DFT results

1. tetragonal LaRhSn3 (space group I4mm): DFT-PBEsol lowest optical phonon frequency at Γ (imaginary shown as negative) 70.10 1/cm
2. Ta4Mn (space group I4/m), (110) surface, 10.2 Å film: DFT (r2SCAN) workfunction 4.2 eV
3. K2HgTiS4 (space group I-4): r²SCAN+rVV10 potassium 3p occupation number per atom 6.0, occupied K 3p band center relative to the valence band maximum -13.10 eV, mercury 5d occupation number per atom 9.9, occupied Hg 5d band center relative to the valence band maximum -6.26 eV, titanium 3d occupation number per atom 2.6, occupied Ti 3d band center relative to the valence band maximum -2.00 eV
4. monoclinic FrLiF2 (space group C2/c): DFT (r2SCAN) E above hull 0.0 meV atom⁻¹, D_calc 5.93 g/cm³, E_form (SOC) -2.970 eV/atom
5. orthorhombic InNbTeO5(TeO3) (space group Pca2_1): DFT (r2SCAN) highest polar longitudinal optical phonon frequency 922 1/cm
6. orthorhombic Rb7K5O6 (space group Amm2): r²SCAN+rVV10 volume 27 A^3/atom
7. chalcopyrite magnesium silicon arsenide: G0W0 with spin-orbit coupling calculated VBM–CBM gap 2.1 eV [experiment: band gap 1.83 eV]
8. hexagonal YGe2 (space group P6/mmm): DFT (r2SCAN) D(E) averaged from about 0.2 eV below to about 0.2 eV above EF 0.450 states/eV per atom, average vF 7.235 10⁵ m/s
9. GaP(110) on top of cubic BN(110): r²SCAN+rVV10 W_sep 0.36 J m⁻², closest atomic contact across the interface 1.83 angstrom, interface dipole (ID) -0.59 eV
10. C8H6EuNO8 (space group P-1): r²SCAN+rVV10 magnetisation μ0M 0.27 T
11. cubic La12Fe6Ge (space group Im-3): DFT (r2SCAN) bulk modulus B 36 GPa
12. monoclinic Cd3PbSn2Se4Te2 (space group C2): DFT (r2SCAN) mean interatomic distance between lead and its 6 nearest neighbouring atoms 3.108 angstrom, mean interatomic distance between cadmium and its 6 nearest neighbouring atoms 2.968 angstrom
13. trigonal MgZnSeS (space group P3m1), Li incorporated on the Mg sublattice (Li(Mg)), growth conditions giving the lowest defect formation energy: r²SCAN with HSE06 band edges (remark: further charges may be stable) formation energy ΔEf with the Fermi level at the center of the bandgap 0.18 eV
14. orthorhombic In (indium) (space group Fddd): DFT (r2SCAN) L* value 96, CIE a* -1, b* 0.00, C*ab 1
15. monoclinic ZrS3 (zirconium trisulfide) (space group P2_1/m), sheet, 1L: r²SCAN+D3(BJ)-ATM cleavage energy Ecl 0.3 J m⁻²
16. orthorhombic Na4LiI5 (100) surface (space group Immm), t_film = 8.9 Å: DFT (r2SCAN) surface energy per unit area 0.2 J m⁻²
17. tetragonal Sr2Au4Zn3In (space group P-4m2): DFT (r2SCAN) maximum ρλ over the transport axes 28.3 ×10⁻¹⁶ Ω m²
18. Hf8V3CrIr4 (space group Pm-3m): DFT-PBEsol total magnetic moment per atom 0.4 μ_B/atom
19. monoclinic La6Si2Te3Se (space group C2/m): r²SCAN+rVV10 tellurium 5s occupation number per atom 1.6, band center ε_5s − EF of occupied Te states -11.78 eV, tellurium 5p occupation number per atom 4.4, band center ε_5p − EF of occupied Te states -3.50 eV, selenium 4p occupation number per atom 4.5, band center ε_4p − EF of occupied Se states -4.19 eV
20. cubic Sr12Au6Sn (space group Im-3): DFT (r2SCAN) ΔEf -0.6 eV/atom
21. rhombohedral ZnSiF6 (zinc hexafluorosilicate) (space group R-3): DFT (r2SCAN) basal-plane hole effective mass 4.6 m₀, hole effective mass along the c axis 5.5 m₀
22. barium tungstate-II: DFT (r2SCAN) E above hull 35 meV atom⁻¹, cohesive energy Ec 6.40 eV/atom, D_calc 7.18 g/cm³, E_form (SOC) -2.831 eV/atom [experiment: BaWO4 (tetragonal, I41/a): density 6.4 g/cm³, formation enthalpy -1634 kJ/mol, or -2.823 eV/atom]
23. trigonal KTlTiF6 (space group P312): DFT (r2SCAN) main component Vzz of the EFG tensor at Ti 0.77 ×10²¹ V/m², EFG asymmetry (Ti) 0.00, size of the Ti NMR quadrupolar coupling CQ 4.63 MHz, highest Ti NQR frequency 0.992 MHz, main component Vzz of the EFG tensor at F 4.98 ×10²¹ V/m², EFG asymmetry (F) 0.24
24. monoclinic Y2Fe17C2 (space group C2/m): DFT (r2SCAN) plasma frequency 2.07 eV, r.m.s. Fermi speed 2.13 ×10⁵ m/s, λ × ρ0 28.9 ×10⁻¹⁶ Ω m², ħω_p,min 1.90 eV, maximum plasma energy ħω_p 2.22 eV, ρ × λ (best axis) 27.2 ×10⁻¹⁶ Ω m²
25. orthorhombic TaVO5 (space group Pnma), O 1s core level, reference: IrO2, in space group 136: DFT (r2SCAN) binding energy with respect to the top of the valence band 528.05 eV, core-level shift -1.95 eV, initial-state core-level shift -3.22 eV, BE shift due to core-hole screening 1.27 eV
26. tetragonal TbScGe (space group I4/mmm): DFT (r2SCAN) mean on-site force constant Φii of Tb 90 N/m, mean on-site force constant Φii of Sc 90 N/m, mean on-site force constant Φii of Ge 94 N/m
27. CrMo2Te2Se4 (space group Pc): r²SCAN+rVV10 stiffness coefficient c44 44.1 GPa, stiffness coefficient c55 12.4 GPa, stiffness coefficient c66 12.2 GPa, stiffness coefficient c15 0.9 GPa, stiffness coefficient c25 -3.1 GPa, stiffness coefficient c35 -10.8 GPa
28. orthorhombic CaSn3Se4 (space group Cmmm): r²SCAN+rVV10 (remark: has imaginary modes; may be too low, without LO-TO splitting) phonon cutoff frequency 214 1/cm
29. monoclinic BaAgSnTe3 (space group P2_1/m): r²SCAN+rVV10 tin 5p occupation number per atom 2.0, tellurium 5s occupation number per atom 1.8, band center ε_5s − EF of occupied Te states -10.91 eV, tellurium 5p occupation number per atom 4.7, band center ε_5p − EF of occupied Te states -2.24 eV
30. tetragonal Nb2Ni2Zn (space group P4/mbm): DFT (r2SCAN) size of the Ni NMR quadrupolar coupling CQ 15.0 MHz, highest Ni NQR frequency 7.59 MHz, main component Vzz of the EFG tensor at Zn 3.76 ×10²¹ V/m², EFG asymmetry (Zn) 0.00, size of the Zn NMR quadrupolar coupling CQ 11.1 MHz, highest Zn NQR frequency 3.32 MHz
31. SnSi4C (space group P3m1): DFT (LDA) volume 17 A^3/atom
32. HfSSe on Mo0.75W0.25Te2: r²SCAN+rVV10 with HSE06 band edges conduction band step from Mo0.75W0.25Te2 to HfSSe -1.022 eV